Calculated properties

1. HfO2: monoclinic HfO2 with 4 O added, structure 8c8a4b: PBEsol energy change from the start -0.61 eV
2. monoclinic Na2PbMgO4 [P2/m]: r2SCAN meta-GGA dimensionless Fröhlich parameter α (electrons) 1.53, electron Fröhlich polaron binding energy E_pol 97.9 meV, Fröhlich polaron coupling constant αh of valence-band holes 4.78, large hole polaron binding energy 320.6 meV, average LO phonon energy 63 meV, optical dielectric constant entering the Fröhlich polaron model 3.69
3. Re8RuAl2Si3 [P4mm]: r2SCAN meta-GGA mean atomic volume 13.6 Å3/atom
4. orthorhombic TaNi2Ir [Cmcm]: r2SCAN meta-GGA ρ 15.65 g/cm³, ΔE vs. competing phases -19 meV/atom, cohesive energy Ec 6.59 eV per atom, electronic density of states at the Fermi level N(EF) 0.28 per eV per atom
5. tetragonal BaPo2 [P42/mnm]: r2SCAN meta-GGA net spin moment 0.00 Bohr magnetons per atom
6. Ga2S3 [C2221], no spin: r2SCAN+rVV10 ΔHf -0.80 eV per atom; vs measured: Ga2S3 (Cc): formation enthalpy = -122.8 kcal/mol (298 K)
7. rock-salt BaSe [Fm-3m]: HSE06@PBE calculated band gap 2.71 eV; vs measured: band gap = 3.7 eV
8. trigonal ordered Si0.5Ge0.5 [P-3m1], biaxially strained by +2% in the (0001) plane: r2SCAN meta-GGA mean atomic volume 22.1 Å3/atom
9. tetragonal Al2GaN3 [I4/mmm]: DFT-LDA reciprocal of the direction-averaged inverse hole effective mass 0.728 m₀
10. chalcopyrite ZnSiAs2: r2SCAN with spin-orbit coupling spin-orbit split-off energy ΔSO (r2SCAN) 0.285 eV, VBM spin splitting (r2SCAN) 4 meV, αR (VBM, r2SCAN) 0.23 eV Å, r2SCAN share of the spin texture along one axis near the VBM 50 %, conduction-band-edge spin splitting calculated with r²SCAN 0.000 meV
11. rock-salt CaTe, at p = 0.5 GPa: PBEsol on HSE06 bands + SOC directionally averaged electron mobility at room temperature 101.1 cm2/V·s, μp at room temperature (isotropic average) 82.88 cm2/V·s
12. trigonal Ga3Ni2 [P-3m1]: PET-OMAD-S (machine-learned potential) K0 129 GPa
13. orthorhombic K2PdTe2 [Immm]: r2SCAN+rVV10 mean atomic volume 34.0 Å3/atom
14. AlB2-type TiB2 [P6/mmm], -3% biaxial strain in the (0001) plane: RPBE out-of-plane (c-axis) ρλ product 23.94 10⁻¹⁶ Ω m², strain energy 34.24 meV/atom, average in-plane normal stress (+ tensile, − compressive) -21.91 GPa
15. cubic Mg6MnVS8 [Fm-3m]: DFT (PBE) mean atomic volume 17.5 Å3/atom
16. ScCrP [P4/nmm]: r2SCAN meta-GGA ΔHf -1.01 eV per atom
17. tetragonal CeRhPt4Si [P4/mmm]: r2SCAN meta-GGA α²F-weighted log-average phonon energy from r2SCAN 12.9 meV, r2SCAN-calculated λ × mean-squared phonon energy 35 meV²
18. tetragonal YMn2P2 [I4/mmm]: r2SCAN meta-GGA ΔHf -0.93 eV per atom
19. LiF [Fm-3m]: DFT (PBE) G_VRH 46.77 GPa, Young's modulus E in the Hill approximation 113.9 GPa, elastic stiffness coefficient c11 110.0 GPa, elastic stiffness coefficient c12 46.06 GPa, elastic stiffness coefficient c44 60.39 GPa; vs measured: shear modulus = 45 GPa, Young's modulus = 91 GPa, C11 = 111.2 GPa (300 K), C12 = 42.4 GPa (NaCl structure, single crystal, adiabatic, extrapolated to 0 K), C44 = 63.6 GPa (single crystal, 298 K, adiabatic)
20. InSb3SeTe5 [Pm], sheet, 2 layers: PBE+D3(BJ) cleaving energy 0.46 J m⁻²
21. Cr2Se2Cl [Pnma], double counting: fixed, kelvin: 600: PBEsol+DMFT at 600 K with a fixed double counting, paramagnetic calculated paramagnetic-phase band gap from dynamical mean-field theory 0.0 eV, largest long-time local moment (z component, paramagnetic DMFT) 4.0 μ_B, maximum instantaneous local moment along a single axis (DMFT) 4.10 μ_B
22. trigonal Li2ThAs2 [P-3m1]: HSE06+D3 (remark: without LO-TO splitting) highest optical phonon frequency at Γ 398 1/cm
23. scheelite-type ScVO4: r2SCAN meta-GGA calculated band gap 2.77 eV; vs measured: ScVO4 (I41/amd): optical gap = 3.49 eV (77 K, lowest band of the luminescence excitation spectrum)
24. orthorhombic AuAlTe2 [Ibam]: r2SCAN+D4 ΔHf -0.36 eV per atom
25. Yb3PbO [Pm-3m]: r2SCAN+rVV10 mean atomic volume 21.6 Å3/atom; vs measured: volume = 22.94 Å³/atom (diffraction)
26. cubic Sr2Si [Fm-3m]: r2SCAN meta-GGA (remark: without LO-TO splitting) highest optical phonon frequency at Γ 186 1/cm
27. tetragonal LaY4CoI8 [P4/m]: r2SCAN+U+rVV10 ρ 4.73 g/cm³, ΔE vs. competing phases 87 meV/atom
28. orthorhombic NbS [Pnma]: DFT (PBE) K0 148 GPa
29. NbMo [Pm-3m]: DFT (PBEsol) phonon contribution to the resistivity at room temperature along the best-conducting axis 4.16 μΩ-cm, resistivity anisotropy ρ_max/ρ_min 1.00, electrical resistivity of a square nanowire 8 nm wide at room temperature 12.5 μΩ-cm
30. wurtzite SiC, +2.4% axial strain in the [0001] direction: PBE0@PBE calculated Eg^dir 5.897 eV; vs measured: unstrained SiC (3C, F-43m): smallest direct gap = 6.0 eV (298 K)
31. TlCrCl3 [C2/c]: r2SCAN+U net spin moment 0.80 Bohr magnetons per atom
32. hexagonal Gd2MnCl [P63/mmc]: DFT (PBE) mean atomic volume 27.4 Å3/atom